Computed values

formula	symmetry	system	theory	result	measured
Sr4RhAg intermetallic	C2/c	-	r2SCAN	rhodium 4d occupation number per atom 9.0; occupied Rh 4d band center relative to the Fermi level -1.75 eV; silver 4d occupation number per atom 9.9; occupied Ag 4d band center relative to the Fermi level -4.98 eV	-
Li2AgBi intermetallic	F-43m	-	r2SCAN	wavelength of the dip in R(λ) 530 nm; reflectance at the dip 38 %	-
alpha-WSnO4	-	[010]–[001] shear strain: +3.6%	r2SCAN	direction-averaged hole mass m_h (harmonic mean) 1.817 m_e; E_strained − E_unstrained 3.704 meV atom⁻¹; shear stress σ_s 2.390 GPa	-
strontium yttrium tantalate	I4/m	-	HSE06	computed band gap E_g 5.5 eV	Sr2YTaO6 (P21/c): band gap = 4.7 eV (powder, diffuse reflectance)
Ta6Nb5Rh	Immm	-	r2SCAN	shear elastic modulus 56 GPa; tensile modulus 155 GPa	-
Tl2ThTe3	C2/m	-	r²SCAN+rVV10	shear elastic modulus 15 GPa; tensile modulus 40 GPa	-
Pt	-	(111) film, about 9 Å thick, with Ni for the outermost Pt	PBEsol+DMFT	maximum long-time d-shell magnetic moment in the paramagnetic phase 0.846 Bohr magnetons; highest instantaneous on-site magnetic moment of the d electrons 1.051 Bohr magnetons	-
Y2SeH4	R-3m	-	HSE06	incompressibility 86 GPa	-